## Fe9Si (I41/a)
DFT (r2SCAN) results
largest atom-resolved magnetic moment: 2.71 μ_B
volume magnetization μ<sub>0M</sub>: 2.30 T
magnitude of the spin polarization at the Fermi level: 24 %
magnetic energy difference ΔE = E<sub>other</sub> − E<sub>FM</sub> (lowest-energy other order): 139 meV per magnetic atom

## monoclinic Sr<sub>2</sub>NbMoO<sub>6</sub> (strontium niobium molybdenum oxide) (P2<sub>1</sub>/c)
DFT (r2SCAN) results
largest atom-resolved magnetic moment: 1.40 μ_B
volume magnetization μ<sub>0M</sub>: 0.00 T

## tetragonal CoBe<sub>3</sub> intermetallic (I4/mmm)
DFT (r2SCAN) results
largest atom-resolved magnetic moment: 1.07 μ_B
volume magnetization μ<sub>0M</sub>: 0.35 T
magnitude of the spin polarization at the Fermi level: 99 %
magnetic energy difference ΔE = E<sub>other</sub> − E<sub>FM</sub> (lowest-energy other order): 13 meV per magnetic atom

## Sr2IrO4 (I4/mmm)
DFT (r2SCAN) results
remark: the magnetic order is undecided
largest atom-resolved magnetic moment: 0.42 μ_B
volume magnetization μ<sub>0M</sub>: 0.11 T
magnitude of the spin polarization at the Fermi level: 64 %
magnetic energy difference ΔE = E<sub>other</sub> − E<sub>FM</sub> (lowest-energy other order): 0.0 meV per magnetic atom
experimental value: Sr2IrO4 (I41/acd): saturation moment per atom = 0.0071 μB (polycrystal, 5 K, weak ferromagnet, value at 70 kOe, magnetometry); Sr2IrO4 (tetragonal layered perovskite, I41/acd): ordered moment = 0.208 μB (single crystal, for Ir, 4 K, single-crystal neutron diffraction)